Computed values

Within DFT (r2SCAN), Tm2ReC2 [Pnma] is found to have a 5d-projected electron count per Tm site in the occupied bands of 2.0, a 5d-projected electron count per Re site in the occupied bands of 5.6, a normalized first moment of the occupied Re 5d projected density of states about EF of -3.31 eV, a 2p-projected electron count per C site in the occupied bands of 3.3 and a normalized first moment of the occupied C 2p projected density of states about EF of -3.51 eV.

YMo2F11 [#72] was studied in r²SCAN+U, where its average electron effective mass equals 3.00 m₀.

Sn_Mg (12-fold site) in MgB7 [#12] (substituted fraction x = 1/8) was studied in DFT-LDA (remark: doubtful: it includes the strain energy of another functional's geometry), where its ΔE_sub equals 5.22 eV.

Within r²SCAN+rVV10, the hexagonal Mg(0001)/trigonal Pd3P2S8(0001) interface (remark: this method failed a lab check: work of separation) is found to have an ideal work of separation (W_sep) of 0.66 J m⁻².

Within hybrid DFT (HSE06), Sr2Cu2CoO2S2 [#139] is found to have a calculated smallest valence-to-conduction band separation at the same k-point of 2.63 eV.

Within r²SCAN + SOC, p-type carriers in NH6AsO4 [#122] (remark: The holes are so heavy that they may hop rather than move in bands, which the calculation assumes) is found to have a thermoelectric power (TEP) at 900 K with doping of 1e+18 per cubic centimetre of 884 μV/K, a thermoelectric power (TEP) at 900 K with doping of 1e+19 per cubic centimetre of 686 μV/K, a thermoelectric power (TEP) at 900 K with doping of 1e+20 per cubic centimetre of 487 μV/K and a thermoelectric power (TEP) at 900 K with doping of 1e+21 per cubic centimetre of 288 μV/K.

LaScNpO6 [#163] was studied in DFT (r2SCAN), where its absolute local spin moment on Np including SOC equals 0.93 μB and its spin contribution to the total magnetic moment with SOC equals 0.94 μB per formula unit.

Within DFT (r2SCAN), WMo2Ru5 [Fmm2] is found to have a real part of the dielectric function at 633 nm of 4.6 and an absorptive part ε2 of the complex permittivity for 633 nm light of 40.

BaYAgSe2S [#63] (evaluated at temperature T = 600 K) was studied in r²SCAN+rVV10, where its κ_lat equals 1.2 W/(m K), its isotopically pure lattice thermal conductivity equals 1.2 W/(m K), its κL at 100 nm grain size equals 1.0 W/(m K), its phonon thermal diffusivity Dph equals 0.77 mm²/s, its isochoric volumetric heat capacity equals 1.60 MJ/(m³ K) and its heat-capacity-weighted anharmonic linewidth-to-frequency ratio in percent equals 4.5.

Sr3Ag4Al4 [#217] was studied in DFT (r2SCAN) (remark: elastically unstable), where its mass per unit volume equals 4.99 g/cc.

Y10Ge3Se7 [#12] was studied in hybrid DFT (HSE06), where its calculated VBM–CBM gap equals 0.00 eV.

Electrons in K3LiP2O7 [C2221] was studied in HSE06 + SOC, where its thermoelectric power (TEP) at 300 K with doping of 1e+18 per cubic centimetre equals -408 μV/K, its thermoelectric power (TEP) at 300 K with doping of 1e+19 per cubic centimetre equals -216 μV/K and its thermoelectric power (TEP) at 300 K with doping of 1e+20 per cubic centimetre equals -70 μV/K.

Within DFT (r2SCAN), CoGa6Sn2 [#189] is found to have a ΔHf of 0.04 eV atom⁻¹.

Within DFT (r2SCAN), LaY2In6 [P6/mmm] is found to have an unscreened Drude plasma frequency ħω_p of 4.10 eV, a minimum principal-axis bare plasma energy ħω_p,min of 3.65 eV, a lowest plasmon energy ħω_pl of 12.63 eV, a −ε1/ε2 at 633 nm of 0.12, a percentage of solar radiation absorbed by an opaque slab of 39 % and a fraction of daylight transmitted by a 10-nm-thick film of 20 %.

Within r²SCAN+rVV10, MoTe4Br [P-1] is found to have a second-order elastic constant C11 of 109 GPa, a second-order elastic constant C12 of 9.4 GPa, a second-order elastic constant C13 of 8.7 GPa, a second-order elastic constant C22 of 26.5 GPa, a second-order elastic constant C23 of 19.4 GPa and a second-order elastic constant C33 of 33.8 GPa.

Cd4OS3 [Pmn21] was studied in GW (G0W0 from r²SCAN), where its calculated smallest valence-to-conduction band separation at the same k-point equals 1.95 eV, its QP weight at the VBM equals 0.75, its Z_CBM equals 0.80, its calculated Eg (with SOC) equals 1.94 eV and its calculated minimum direct band gap with spin-orbit coupling equals 1.94 eV.

Ba5In3Ga2Sn [#187] was studied in DFT (r2SCAN), where its density of electronic states at εF equals 0.28 per eV per atom.

CsTlTeSe4 [#8] was studied in r²SCAN+SOC (remark: doubtful: it includes the strain energy of another functional's geometry), where its ΔHf equals -0.47 eV atom⁻¹.

Within DFT (r2SCAN), Co2SiO4 [Fddd] is found to have a mean atomic volume of 10.3 A^3/atom. When Co2SiO4 (Pnma) is measured, the volume is 10.62 Å³/atom (diffraction).

Within DFT (r2SCAN), TaNi9Ge2 [#123] is found to have a density of electronic states at εF of 0.31 per eV per atom.

Y2CuGa3 [#156] was studied in DFT (r2SCAN), where its ħω_p equals 2.5 eV, its rms Fermi velocity equals 0.50 ×10⁶ m/s, its N_↑(EF) + N_↓(EF) equals 0.19 per eV per atom, its EPC constant λ equals 0.18, its transport EPC parameter equals 0.17 and its median phonon energy weighted by α_tr²F(ω)/ω equals 16 meV.

Electrons in HgTe [P3221] was studied in r²SCAN + SOC (remark: The undoped crystal's own electrons and holes change the coefficient by 10 μV/K or more up to 10¹⁹ per cm³ at 900 K, and the second set's often at heavier doping and lower temperature too. Those values hang on the gap, and on giving electrons and holes the same relaxation time. r2SCAN usually makes a gap too narrow. HSE06 gives these bands a gap of 0.89 eV), where its thermoelectric power (TEP) at 900 K with doping of 1e+18 per cubic centimetre equals -362 μV/K, its thermoelectric power (TEP) at 900 K with doping of 1e+19 per cubic centimetre equals -424 μV/K, its thermoelectric power (TEP) at 900 K with doping of 1e+20 per cubic centimetre equals -253 μV/K and its thermoelectric power (TEP) at 900 K with doping of 1e+21 per cubic centimetre equals -105 μV/K.

ordered Y3CSe1.5S0.5 [#12] was studied in DFT (r2SCAN), where its mean imaginary part of the interband dielectric function from 800 to 2500 nm equals 6.7.

Within r²SCAN+rVV10, P63cm YInO3(11-20) on P-3m1 HfS2(0001) is found to have an ideal work of separation (W_sep) of 0.36 J m⁻², a shortest interfacial contact distance of 2.72 angstrom and an interface dipole potential step ΔV of 0.39 eV.

Within r²SCAN+rVV10, NaAgS5 [#13] is found to have a calculated VBM–CBM gap of 1.48 eV.

Within r²SCAN+U+rVV10, C2H6NiO6 [P21/c] is found to have a single-axis rms displacement u_rms (Ni, 0 K) of 0.045 angstrom, a single-axis rms displacement u_rms (H, 0 K) of 0.141 angstrom, a single-axis rms displacement u_rms (C, 0 K) of 0.066 angstrom and a single-axis rms displacement u_rms (O, 0 K) of 0.069 angstrom.

MgNa2SnSe4 [#82] was studied in DFT (r2SCAN), where its average electron effective mass equals 0.31 m₀.

Sr3GeN3 [R-3] was studied in DFT (r2SCAN), where its net spin moment equals 0.00 μB/atom.

Within r²SCAN with hybrid band edges, the GaN–a-Sr0.8Al0.2O1.1 interface (remark: a learned potential made the glass) is found to have a hole injection barrier of 0.342 eV.

N_S in ordered Cd0.5Zn0.5S [#26] (site 2b, x/a = 0.5, y/b = 0.35, z/c = 0.85) was studied in hybrid DFT (HSE06), where its (0/-) defect level above the top of the valence band equals 0.63 eV and its (0/-) defect level below the bottom of the conduction band equals 1.99 eV.

PrSbO4 [P21/c] was studied in DFT (r2SCAN), where its vib. free energy (50 K) equals 66 meV per atom, its vib. free energy (100 K) equals 64 meV per atom, its vib. free energy (200 K) equals 55 meV per atom, its vib. free energy (298 K) equals 38 meV per atom, its vib. free energy (600 K) equals -50 meV per atom and its vib. free energy (1000 K) equals -221 meV per atom.

eta2-CuAl was studied in DFT (r2SCAN), where its 3d-projected electron count per Cu site in the occupied bands equals 9.7, its normalized first moment of the occupied Cu 3d projected density of states about EF equals -4.23 eV, its 3p-projected electron count per Al site in the occupied bands equals 2.5 and its normalized first moment of the occupied Al 3p projected density of states about EF equals -4.15 eV.